Calculated properties

formula & space group & expt. & method & remark & result \\
\hline
Sr2Co2ScN3 & P2/m & - & r²SCAN & - & maximum local moment m_max 1.43 μB; spontaneous magnetization 0.00 T; spin polarization ratio at the Fermi energy (absolute value) 0.00 % \\
Sr8CoMn7Se8O48 & #149 & - & r²SCAN+U & the magnetic order is undecided & maximum local moment m_max 2.58 μB; spontaneous magnetization 0.05 T; magnetic energy difference ΔE = E_other − E_FM (lowest-energy other order) -1 meV per magnetic atom \\
MoTcBr7 & #2 & - & r²SCAN+rVV10 & - & maximum local moment m_max 1.63 μB; spontaneous magnetization 0.00 T; magnetic energy difference ΔE = E_other − E_FM (lowest-energy other order) -102 meV per magnetic atom \\
Ni2Ge3O8 & #166 & - & r²SCAN+U & - & maximum local moment m_max 1.69 μB; spontaneous magnetization 0.00 T; magnetic energy difference ΔE = E_other − E_FM (lowest-energy other order) -85 meV per magnetic atom \\
Co2Ni & P-3m1 & - & r²SCAN & - & maximum local moment m_max 1.92 μB; spontaneous magnetization 1.57 T; spin polarization ratio at the Fermi energy (absolute value) 68 %; magnetic energy difference ΔE = E_other − E_FM (lowest-energy other order) 57 meV per magnetic atom \\
Ba2LaPt & #129 & - & r²SCAN+rVV10 & the magnetic order is undecided & maximum local moment m_max 0.07 μB; spontaneous magnetization 0.01 T; spin polarization ratio at the Fermi energy (absolute value) 16 % \\
CsFeSe2 & #15 & - & r²SCAN+rVV10 & - & maximum local moment m_max 3.36 μB; spontaneous magnetization 0.00 T; magnetic energy difference ΔE = E_other − E_FM (lowest-energy other order) -562 meV per magnetic atom \\
Ba2As & R-3m & - & r²SCAN & the magnetic order is undecided & maximum local moment m_max 0.05 μB; spontaneous magnetization 0.07 T; spin polarization ratio at the Fermi energy (absolute value) 38 % \\
YFe4Ge2 & #136 & YFe4Ge2 (Pnnm): ordered moment 0.63 μB (polycrystal, for Fe, 1.5 K, neutron powder diffraction) & r²SCAN & - & maximum local moment m_max 2.70 μB; spontaneous magnetization 1.09 T; spin polarization ratio at the Fermi energy (absolute value) 31 %; magnetic energy difference ΔE = E_other − E_FM (lowest-energy other order) 40 meV per magnetic atom \\
Mg2MoO4 & #91 & - & r²SCAN+U & - & maximum local moment m_max 1.08 μB; spontaneous magnetization 0.00 T; magnetic energy difference ΔE = E_other − E_FM (lowest-energy other order) -44 meV per magnetic atom \\
VMn3Al2C2 & #194 & - & r²SCAN & the magnetic order is undecided & maximum local moment m_max 2.48 μB; spontaneous magnetization 0.93 T; spin polarization ratio at the Fermi energy (absolute value) 32 %; magnetic energy difference ΔE = E_other − E_FM (lowest-energy other order) 4 meV per magnetic atom \\
LaMnRhO4 & #62 & - & r²SCAN+U & - & maximum local moment m_max 4.17 μB; spontaneous magnetization 0.00 T; magnetic energy difference ΔE = E_other − E_FM (lowest-energy other order) -7 meV per magnetic atom \\
GdNiO2 & #12 & - & r²SCAN+U & - & maximum local moment m_max 6.85 μB; spontaneous magnetization 0.00 T; magnetic energy difference ΔE = E_other − E_FM (lowest-energy other order) -7 meV per magnetic atom \\
Nb3Co2Si & #227 & - & r²SCAN & - & maximum local moment m_max 1.22 μB; spontaneous magnetization 0.32 T; spin polarization ratio at the Fermi energy (absolute value) 22 %; magnetic energy difference ΔE = E_other − E_FM (lowest-energy other order) 10 meV per magnetic atom \\
CrMnSi4 & #180 & - & r²SCAN & the magnetic order is undecided & maximum local moment m_max 1.16 μB; spontaneous magnetization 0.17 T; spin polarization ratio at the Fermi energy (absolute value) 94 %; magnetic energy difference ΔE = E_other − E_FM (lowest-energy other order) 2 meV per magnetic atom \\
Fe2Pd3CuZn2Al4 & P-3m1 & - & r²SCAN & - & maximum local moment m_max 2.08 μB; spontaneous magnetization 0.00 T; spin polarization ratio at the Fermi energy (absolute value) 0.00 %; magnetic energy difference ΔE = E_other − E_FM (lowest-energy other order) -65.4 meV per magnetic atom \\
CrTaN2 & #160 & - & r²SCAN & - & maximum local moment m_max 2.28 μB; spontaneous magnetization 0.00 T; spin polarization ratio at the Fermi energy (absolute value) 0.00 %; magnetic energy difference ΔE = E_other − E_FM (lowest-energy other order) -75 meV per magnetic atom \\
Fe2HfSe4 & #12 & - & r²SCAN+rVV10 & - & maximum local moment m_max 3.03 μB; spontaneous magnetization 0.00 T; magnetic energy difference ΔE = E_other − E_FM (lowest-energy other order) -66 meV per magnetic atom \\
Mn5Ga3Ge2 & #63 & - & r²SCAN & the magnetic order is undecided & maximum local moment m_max 3.52 μB; spontaneous magnetization 0.00 T; spin polarization ratio at the Fermi energy (absolute value) 0.00 %; magnetic energy difference ΔE = E_other − E_FM (lowest-energy other order) -15 meV per magnetic atom \\
Y3NiAlSe7 & P63 & - & r²SCAN & - & maximum local moment m_max 1.33 μB; spontaneous magnetization 0.00 T; magnetic energy difference ΔE = E_other − E_FM (lowest-energy other order) -29 meV per magnetic atom \\
W6Mn23 & P1 & - & r²SCAN & the magnetic order is undecided & maximum local moment m_max 3.73 μB; spontaneous magnetization 0.24 T; spin polarization ratio at the Fermi energy (absolute value) 2 % \\
Ag6OsCl12 & #148 & - & r²SCAN+rVV10 & - & maximum local moment m_max 1.27 μB; spontaneous magnetization 0.06 T; spin polarization ratio at the Fermi energy (absolute value) 67 %; magnetic energy difference ΔE = E_other − E_FM (lowest-energy other order) 6 meV per magnetic atom \\